{"compound": "Rb2NiC2O6", "space_group": "R-3m", "method": "r²SCAN+U", "density of states effective mass for electrons [mₑ]": 7.5, "effective density of states in the conduction band at 300 K [cm⁻³]": 5.2e+20, "E(next same-spin CB) − E(lowest CB) [eV]": 0.18, "hole eff. mass [mₑ]": 2.2, "hole DOS mass m_dh [mₑ]": 3.6, "300 K effective density of valence-band states N_V [cm⁻³]": 1.7e+20}
{"compound": "In5AgLa", "space_group": "P4/mmm", "method": "r²SCAN+rVV10", "formation energy from the elements [eV/atom]": -0.36}
{"compound": "LiBrF4", "space_group": "I-4", "method": "DFT-PBEsol", "total (electronic + ionic) dielectric constant": 4.7}
{"compound": "CoV3P6O24", "space_group": "P1", "method": "r²SCAN+U shifted to the HSE06 gap", "calculated absorption onset relative to the band gap [eV]": 0.02, "absorption threshold for vertical transitions at α = 10 μm⁻¹ [eV]": 2.69, "α at 589 nm (direct transitions only) [per μm]": 0.00, "theoretical maximum power conversion efficiency of a 0.5 μm thick solar cell from direct absorption [%]": 11.3}
{"compound": "AlWMn2", "space_group": "Fm-3m", "method": "DFT (r2SCAN)", "ω_p [eV]": 3.32, "Fermi velocity v_F (rms) [×10⁵ m/s]": 3.96, "bulk resistivity × electron mean free path [×10⁻¹⁶ Ω m²]": 18.6, "charge-current spin polarization P_j [%]": 43}
{"compound": "VW3O8", "space_group": "Immm", "method": "DFT (r2SCAN)", "calculated bandgap [eV]": 0.00}
{"compound": "Ba2Ca2Bi2Se", "space_group": "I4/mmm", "system": "holes", "method": "r²SCAN+SOC", "remark": "The undoped crystal's own electrons and holes change the coefficient by 10 μV/K or more up to 10¹⁸ per cm³ at 600 K and up to 10¹⁹ at 900 K, and the second set's often at heavier doping and lower temperature too. Those values hang on the gap, and on giving electrons and holes the same relaxation time. r2SCAN usually makes a gap too narrow. HSE06 gives these bands a gap of 0.45 eV", "maximum PF/τ at 300 K [×10¹⁰ W/(m K² s)]": 6.3, "maximum PF/τ at 600 K [×10¹⁰ W/(m K² s)]": 13, "maximum PF/τ at 900 K [×10¹⁰ W/(m K² s)]": 18}
{"compound": "In", "space_group": "Fm-3m", "system": "(100) surface, ending in In over In", "expt.": "In (I4/mmm): work function = 4.12 eV", "method": "DFT (r2SCAN)", "E_vac − E_F [eV]": 3.99}
{"compound": "C8H10N4NiO6", "space_group": "P21/c", "method": "r²SCAN+rVV10", "first-neighbor distance r(O–H) [angstrom]": 0.98, "first-neighbor distance r(N–H) [angstrom]": 1.02, "first-neighbor distance r(C–H) [angstrom]": 1.07, "first-neighbor distance r(C–O) [angstrom]": 1.27, "first-neighbor distance r(C–N) [angstrom]": 1.31, "distance between nearest carbon atoms [angstrom]": 1.37}
{"compound": "B2SeS2", "space_group": "I41md", "method": "DFT (r2SCAN)", "position of the strongest infrared absorption band [cm^-1]": 574, "integrated molar absorption coefficient of the strongest IR band [km/mol]": 1016, "total IR intensity [km/mol]": 1556, "largest ω_LO among the polar modes [cm^-1]": 828}
{"compound": "Yb2CdO6S", "space_group": "P-1", "method": "DFT (r2SCAN)", "first-neighbor distance r(S–O) [angstrom]": 1.45, "first-neighbor distance r(Yb–O) [angstrom]": 2.17, "first-neighbor distance r(Cd–O) [angstrom]": 2.36}
{"compound": "CsTmMnCl6", "space_group": "P312", "method": "r²SCAN+U+rVV10", "effective mass of electrons in the (001) plane [mₑ]": 4.4, "effective electron mass in the c direction [mₑ]": 22}